Computed values

Q: What does HSE06 give for intermetallic RbPb (space group I4₁/acd)?
A: The computed band gap is 0.82 eV.

When CsHoZnTe3 (Cmcm) is measured, the band gap is 2.12 eV (orthorhombic, approximate).
Q: What does HSE06 give for CsHoZnTe3 (space group Cmcm) (remark: 4f levels left out)?
A: The computed band gap is 2.07 eV.

Q: What does HISS give for a (010)-oriented Cd₃ZnS₃Te surface (space group Cm) (8.3 Å slab)?
A: The computed band gap is 3.07 eV.

Task: estimate the HSE06 result for copper gold selenide (CuAuSe₃) (space group Pnma).
Answer: computed band gap 0.00 eV

Task: estimate the r2SCAN result for intermetallic Mg₃MnNi₈ (space group R3m).
Answer: computed band gap 0.00 eV

Q: What does GW (G₀W₀@r2SCAN) give for lithium scandate (LiScO₂) (space group I4₁/amd)?
A: The computed band gap is 6.78 eV.

Task: estimate the HSE06 result for HgGeF₆ (space group R3̄).
Answer: computed band gap 4.91 eV

Task: estimate the HSE06 result for NaBiMoO4(SO4) (space group I-4).
Answer: computed band gap 4.54 eV

As measured, AlRu (Pm-3m) has a band gap of 0 eV (metallic, no gap).
Task: estimate the AM05 result for CsCl-type AlRu.
Answer: computed band gap 0.00 eV

Q: What does HSE06+D3(BJ) give for aluminum gallium selenide (AlGaSe₂) (space group Cm)?
A: The computed band gap is 2.34 eV.

Q: What does HSE06 give for a sheet of CoC4N2H4Cl2 (space group Cmmm) (3 layers)?
A: The computed band gap is 2.77 eV.

Q: What does r2SCAN give for Lu₄Hf₂Ta₄SiC₈ (space group P2/m)?
A: The computed band gap is 0.00 eV.

Q: What does HSE06 give for tantalum ruthenium antimonide (TaRu₂Sb) (space group P4/mmm)?
A: The computed band gap is 0.00 eV.

Task: estimate the HSE06 result for Ca₂La₂MgTi₃O₁₂ (space group P1).
Answer: computed band gap 3.83 eV

Task: estimate the WC result for Ti5MoFe6 (space group Immm) (+3.6% uniaxial strain along [100]).
Answer: computed band gap 0.00 eV

Task: estimate the r2SCAN result for intermetallic Y₃Mg₂In₄ (space group C2/m).
Answer: computed band gap 0.00 eV

Q: What does HSEsol give for LiZrPdAl (space group P42/mmc)?
A: The computed band gap is 0.00 eV.

Q: What does optB88-vdW give for vanadium monoxide (VO) (space group P4/nmm)?
A: The computed band gap is 0.00 eV.

Task: estimate the r2SCAN+rVV10 result for KCuPaSe3 (space group Cmcm).
Answer: computed band gap 0.75 eV

Task: estimate the PBE0 result for BaTe (space group Pm-3m).
Answer: computed band gap 2.14 eV

Q: What does r2SCAN+rVV10 give for sodium bismuth protactinium sulfide (NaBiPaS₄) (space group Imma)?
A: The computed band gap is 0.79 eV.

Q: What does LDA give for GaB₅P₆ (space group P3m1)?
A: The computed band gap is 0.00 eV.

Q: What does GW (G₀W₀@r2SCAN) give for Ba₃In₂O₅F₂ (space group I4/mmm)?
A: The computed band gap is 3.85 eV.

Q: What does r2SCAN+U give for Pu₂Si₂O₇ (space group C2/m)?
A: The computed band gap is 1.89 eV.

Task: estimate the HSE06 result for Ca₂BiSbO₆ (space group R3̄).
Answer: computed band gap 3.76 eV

Q: What does HSE06 give for V₂Te₂O₇F₂ (space group P1̄)?
A: The computed band gap is 3.58 eV.

Q: What does HSE06 give for GdGaO3 (space group Pnma)?
A: The computed band gap is 5.72 eV.

Q: What does r2SCAN+SOC give for lutetium oxide (Lu₃O) (space group P6₃/mcm)?
A: The computed band gap is 0.00 eV.

Q: What does r2SCAN give for intermetallic Y₃Mg₂Ru (space group Cmmm)?
A: The computed band gap is 0.00 eV.

Q: What does r2SCAN give for Ti5AuSn3 (space group Ima2)?
A: The computed band gap is 0.00 eV.

Task: estimate the DD-r2SCANH with spin-orbit coupling result for MgSn(BO₃)₂ (space group R3̄).
Answer: computed band gap 7.70 eV

Task: estimate the HSE06 result for tetrasulfur dinitride (S₄N₂) (space group P4₂nm).
Answer: computed band gap 2.12 eV